First-principles data

Zn$_{3}$CoSr in Pm-3m / DFT (r2SCAN) (remark: metallic, and in good metals electrons carry most of the heat) / bulk over shear modulus 2.28 / longitudinal sound speed 4.24 km/s / transverse sound speed 2.23 km/s / mean sound speed 2.49 km/s / Debye temperature 274 K / minimum lattice thermal conductivity 0.66 W/(m K)
RuEu$_{3}$O$_{7}$ in Cmcm, Mössbauer signal from 99Ru nuclei / DFT (r2SCAN) / isomer shift against Ru metal (Ru) 0.05 mm/s / quadrupole coupling (Ru) 0.49 mm/s / field gradient Vzz (Ru) 6.38 ×10²¹ V/m² / field gradient's asymmetry (Ru) 0.01
GeSn$_{6}$C in P3m1, under biaxial strain of -1.2% in the (0001) plane / DFT (r2SCAN) / lowest optical phonon at the zone centre (negative if imaginary) 29.42 cm⁻¹
BaSrO4 in Cmmm / DFT (PBEsol) / static permittivity 23
Mg2Rh3Sn2 in R3m / DFT (r2SCAN) / absorption of a small sphere in water (400 to 700 nm) 25 μm²/μm³ / absorption of a small sphere in water (700 to 1350 nm) 6.5 μm²/μm³
CmPN$_{2}$ in C2/c / hybrid DFT (HSE06) / calculated band gap 1.9 eV
SrInP$_{2}$O$_{8}$ in C2/m / hybrid DFT (HSE06) / calculated band gap 0.0 eV
Cu$_{3}$P$_{4}$S$_{3}$Br$_{3}$ in Pnma / r2SCAN shifted to the HSE06 gap / refractive index at 589 nm (along a) 2.56 / refractive index at 589 nm (along b) 2.51 / refractive index at 589 nm (along c) 2.34
UNaBr$_{4}$ in C2/m / hybrid DFT (HSE06) / calculated least direct gap 2.03 eV
AlGaSrS$_{4}$ in P4/nbm, for T = 300 K / DFT (r2SCAN) / lattice thermal conductivity within one 100 nm grain (a) 1.6 W/(m K) / lattice thermal conductivity within one 100 nm grain (b) 1.6 W/(m K) / lattice thermal conductivity within one 100 nm grain (c) 5.4 W/(m K)
Li4InAsO6 in C2, Li vacancy, site 2a at 0 0.29 0, in the growth that favours it most / r2SCAN with HSE06 band edges (remark: further charges may be stable) / formation energy with Fermi level in mid gap 0.91 eV
Ga$_{3}$Zn$_{2}$La$_{3}$ in Cmcm / DFT (r2SCAN) / states at the Fermi level per eV per atom of its element (La 5d) 0.45 / states at the Fermi level per eV per atom of its element (La 4f) 0.042 / states at the Fermi level per eV per atom of its element (Zn 3d) 0.007 / states at the Fermi level per eV per atom of its element (Ga 4s) 0.009 / states at the Fermi level per eV per atom of its element (Ga 4p) 0.12
kyanite-type Al$_{2}$GeO$_{5}$ in P-1, Mg substitutional on Al (MgAl), on the 2i (0.45, 0.71, 0.7) site / r2SCAN with HSE06 band edges (remark: further charges may be stable) / emission width at 300 K (electron capture at charge 0) 0.76 eV
α-KHF2 in I4/mcm, H vacancy / r2SCAN with HSE06 band edges / transition level above valence band (+1/0) 1.09 eV / transition level below conduction band (+1/0) 8.31 eV / transition level above valence band (0/-1) 3.68 eV / transition level below conduction band (0/-1) 5.72 eV
Sc3Pd in Pnma / DFT (r2SCAN) / unscreened plasma energy of free electrons 1.96 eV / least unscreened plasma energy over polarisations 1.82 eV / lowest plasmon 12.16 eV / plasmonic quality −ε1/ε2 at 633 nm 0.15 / sunlight absorbed by an opaque piece 46 % / daylight through a 10 nm film 29 %
Mn6C2O in P42/mnm / DFT (PBEsol) / lowest optical phonon at the zone centre (negative if imaginary) -69.42 cm⁻¹
MgZn7O8 in Cm, Cl on O's site, site 2a at 0.28 0 0.67, in the growth that favours it most / r2SCAN with HSE06 band edges (remark: further charges may be stable) / formation energy with Fermi level at valence band top (charge +1) -1.73 eV
Pr$_{3}$Si$_{2}$S$_{8}$Br in C2/c / the study of doping limits (r2SCAN, against HSE06's band edges) / n-type doping limit below the conduction-band bottom 0.71 eV / p-type doping limit above the valence-band top 0.67 eV
Li2BeSnS4 in I-4, on the lattice of Li2BeSnSe4 / DFT (r2SCAN) / static permittivity 9
LaK$_{2}$SbTe$_{3}$S in Pm / r2SCANh / calculated band gap 2.1 eV
RhV$_{3}$C in C2/m / DFT (r2SCAN) / plasma frequency 1.93 eV / rms Fermi velocity 1.47 ×10⁵ m/s / resistivity times mean free path 21.9 ×10⁻¹⁶ Ω m² / lowest plasma frequency 1.69 eV / highest plasma frequency 2.25 eV / resistivity times mean free path along best axis 16.7 ×10⁻¹⁶ Ω m²
Ag5Ge2Te7 in C2 / r2SCAN+rVV10 / band centre from the Fermi level (filled shells, Te 5s) -11.26 eV / electrons per atom (filled shells, Te 5p) 4.4 / band centre from the Fermi level (filled shells, Te 5p) -2.69 eV
Fe2Co3Al in Cmmm / DFT (r2SCAN) / site moments (Fe) 3.02 μB / site moments (Al) -0.09 μB
tetragonal calcium titanate in I4/mcm, under biaxial strain of -1.5% in the (001) plane / DFT (PBEsol) / volume 11 Å³ per atom [experiment: unstrained CaTiO3 (I4/mcm): volume = 11.76 Å³/atom (298 K, diffraction)]
Ag2Ga2TeS3 in C2 / DFT (r2SCAN) / bulk over shear modulus 3.21 / longitudinal sound speed 4.04 km/s / transverse sound speed 1.90 km/s / mean sound speed 2.13 km/s / Debye temperature 222 K / minimum lattice thermal conductivity 0.53 W/(m K)
MgTi$_{2}$O$_{10}$P$_{2}$ in P2$_{1}$/c, Ti-on-Mg antisite defect (TiMg) / r2SCAN with HSE06 band edges (remark: further charges may be stable) / unpaired electrons (charge +2) 0.00 / unpaired electrons (charge +1) 1
Ca3GaN3 in P21/c / DFT (r2SCAN) / mean electron mass 0.32 electron masses
In2GaAlSb4 in Pm, #6 / PET-OMat-S (machine-learned potential) / shear modulus (Hill average) 21.21 GPa / Young's modulus (Hill average) 54.37 GPa / Poisson's ratio (Hill average) 0.282 / Vickers hardness (empirical estimate) 3.203 GPa / longitudinal speed of sound in a polycrystal 3.709 km/s / transverse speed of sound in a polycrystal 2.045 km/s
MnMg$_{7}$O$_{8}$ in P4/mmm / hybrid DFT (HSE06) / calculated band gap 2.3 eV
Mg (0001) (P6$_{3}$/mmc)/Ti$_{5}$Si$_{3}$ (0001) (P6$_{3}$/mcm) / r2SCAN+rVV10 / work of separation 1.85 J/m² / shortest distance across 2.62 Å / contact potential -0.515 eV
NaBaMoF6 in P312 / r2SCAN+U / other spins edge below the valence band top 3.18 eV / other spins edge above the conduction band bottom 0.23 eV
WN (0001) (P-6m2)/Mg$_{3}$Nb$_{6}$O$_{11}$ (11-20) (P-3m1) / r2SCAN+rVV10 / shortest distance across 2.10 Å / interface dipole 3.68 eV